Calculated properties

optB86b-vdW predicts that Ge2LaPt in Cmcm has a density of states N(E) averaged over approximately EF ± 0.4 eV of 0.397 states/eV per atom. DFT-HSE06 predicts that MnSe8V4 in F-43m has a theoretical band-gap energy of 1.04 eV. DFT-HSE06 gives BaBe2Cl8Mn in R-3 a maximum absolute local magnetic moment on Mn (atomic-sphere integration) of 4.53 μ_B. DFT-PBEsol predicts that a substitutional Fe impurity at the In site (Fe_In) in indium orthovanadate-V (1-in-4 replacement) has a net magnetic moment of the simulation cell (spin only) of 5 μ_B and a largest single-site spin moment (m_max) of 3.685 μ_B. DFT (LDA) gives ScRuGa in Imma (remark: doubtful: it includes the strain energy of another functional's geometry) a heat of formation of -0.59 eV/atom. r2SCAN+rVV10 gives Br3Cl in P-1 a theoretical band-gap energy of 2.00 eV. r2SCAN+U+rVV10 gives CsI3Ti in C2/c an average volume per atom of 39.8 Å^3/atom. r2SCAN+rVV10 gives titanium nitride fluoride (TiNF) in Pmmn (evaluated at temperature T = 300 K) a median phonon MFP for thermal transport of 29 nm, a median phonon group velocity (heat-carrying modes) of 4.3 km/s and a median heat-carrier lifetime of 6.3 ps. DD-RSH-CAM gives a substitutional Li impurity at the Mg site (Li_Mg) in GaMg2N4P in Pmn2_1 (remark: further charges may be stable) a charge-state transition level (0/-) referenced to the VBM of 1.36 eV and a charge-state transition level (0/-) under the CBM of 3.55 eV. HSE06+D3 gives hauerite (MnS2) in Pa-3 (remark: D3 may have made this false) a theoretical band-gap energy of 2.12 eV. Measurements on it find a band gap of 2.0 eV (approximate value quoted from Zhou et al.). DFT-r2SCAN gives Ca3HfN8Nb3 in R-3m a mean Bader atomic volume of calcium of 11.8 Å^3, a mean Bader atomic volume of hafnium of 10.1 Å^3, a mean Bader atomic volume of niobium of 10.3 Å^3 and a mean Bader atomic volume of nitrogen of 14.7 Å^3. DFT-r2SCAN gives D022 Pd3Tl a K0 of 150 GPa. DFT-r2SCAN gives Al2Au5Sr in Immm an unscreened Drude ħω_p of 5.61 eV, a minimum principal-axis bare plasma energy ħω_p,min of 4.74 eV, a position of the lowest plasmon resonance of 11.36 eV, a Q_LSP (−ε′/ε″) at 633 nm of 0.88, a percentage of solar radiation absorbed by an opaque slab of 26 % and a T_vis of a 10 nm film of 26 %. DFT-PBEsol gives CsRbPdH4 in I-4m2 a reciprocal of the direction-averaged inverse hole effective mass of 6.412 m₀, a G_VRH of 5.53 GPa, a VRH Young's modulus of 14.56 GPa, a highest zone-center phonon frequency of the computed cell of 1859 cm^-1, an energy of mixing ΔE_mix (reference states: Rb2PdH4 and Cs2PdH4, both in space group I4/mmm) of 5.724 meV/atom and a ν (Hill average) of 0.317. DFT-r2SCAN predicts that Cs2SnZn in Cmcm has a number of electrons in occupied 5p states per Cs atom of 6.0, a cesium 5p band centre (filled states only, valence band top at zero) of -10.26 eV, a number of electrons in occupied 3d states per Zn atom of 10, a zinc 3d band centre (filled states only, valence band top at zero) of -7.11 eV, a number of electrons in occupied 5s states per Sn atom of 1.7 and a tin 5s band centre (filled states only, valence band top at zero) of -6.45 eV. DFT-HSE06 predicts that Cl7Cr2Tl3 in I4/mmm has a theoretical Eg (one spin channel) of 5.04 eV. r2SCAN+rVV10 predicts that K8BaSe6 in I-42m has an unscreened Drude ħω_p of 2.27 eV, a minimum principal-axis bare plasma energy ħω_p,min of 0.35 eV, a position of the lowest plasmon resonance of 1.98 eV, a spectral width of the transmission window above the plasmon of 1.71 eV, a percentage of solar radiation absorbed by an opaque slab of 74 % and a T_vis of a 10 nm film of 98 %. vdW-DF3-opt2 gives As2O5 in P212121 a theoretical band-gap energy of 1.80 eV. DFT-PBEsol gives Cs2I4Mg in I4/mmm a G_VRH of 4.89 GPa, a VRH Young's modulus of 13.09 GPa, a C11 of 26.49 GPa, a C12 of 5.57 GPa and a C13 of 7.62 GPa. DFT-r2SCAN predicts that La2AgAl7 in P4mm has an imaginary part of the dielectric constant due to interband transitions at 3 eV of 18 and an imaginary part of the dielectric constant due to interband transitions at 5 eV of 6.7. DFT-r2SCAN gives Ge2Hf2Zn in C2/m an average volume per atom of 17.3 Å^3/atom. DFT-r2SCAN gives N2ScZr in R-3m a T_vis of a 10 nm film of 90 %, a hyperbolic bandwidth of 0.00 eV and an average interband contribution to Im(ε) in the 800–2500 nm range of 1.5. DFT-r2SCAN predicts that As2CeRh2 in P4/nmm has a heat of formation of -1.03 eV/atom. DFT-r2SCAN predicts that BBa2Pt6Si in R-3m has a heat of formation of -0.77 eV/atom. DFT-r2SCAN gives CInV3 in Cmcm a volume dependence of the magnetic moment, ∂ln m/∂ln V of 3.20 and a bulk modulus of 140 GPa. r2SCAN+rVV10 gives K2PtCl6-type Cl6Cs2Rh a CBM effective mass of 5.00 m₀. DFT-PBEsol gives CoCrSiTi in F-43m a C12 of 166.1 GPa, a C44 of 104.3 GPa, a largest single-site spin moment (m_max) of 0.756 μ_B, a ν (Hill average) of 0.313, a longitudinal sound velocity vl (polycrystalline) of 7.224 km/s and a polycrystalline shear wave velocity of 3.771 km/s. r2SCAN+rVV10 gives GeKRbSSe2 in C2/m a CBM effective mass of 0.87 m₀. DFT-r2SCAN predicts that BaMgPdAg in R3m has an absorption cross section per unit volume of a small sphere in water from 400 to 700 nm of 32 μm²/μm³ and an absorption cross section per unit volume of a small sphere in water from 700 to 1350 nm of 6.5 μm²/μm³. r2SCAN+rVV10 gives RbAg2Br4 in P42/mmc a density of states at the Fermi level of 0.70 per eV per atom. DFT-r2SCAN gives La5AgIn4 in P4/mmm an average volume per atom of 30.3 Å^3/atom. PET-MAD-S 1.6 (machine-learned potential) predicts that AgBiCu in I4/mmm has a K0 of 73 GPa.